Measurements on CoPd3 (alloy, Fm-3m) find a saturation moment per atom of 0.85 μB (magnetic induction).
Q: What does r2SCAN + spin-orbit coupling give for CoPd₃ in Pmm2?
A: The spin magnetisation is 0.62 T.

Q: What does r2SCAN + spin-orbit coupling give for clinopyroxene NaCrGe₂O₆?
A: The spin magnetisation is 0.31 T.

Q: What does r2SCAN + spin-orbit coupling give for Mn₄Co₈Ga₃Ge in R3̄m?
A: The spin magnetisation is 1.15 T.

Q: What does r2SCAN + spin-orbit coupling give for Cr₃Se₈ in R3̄?
A: The spin magnetisation is 0.41 T.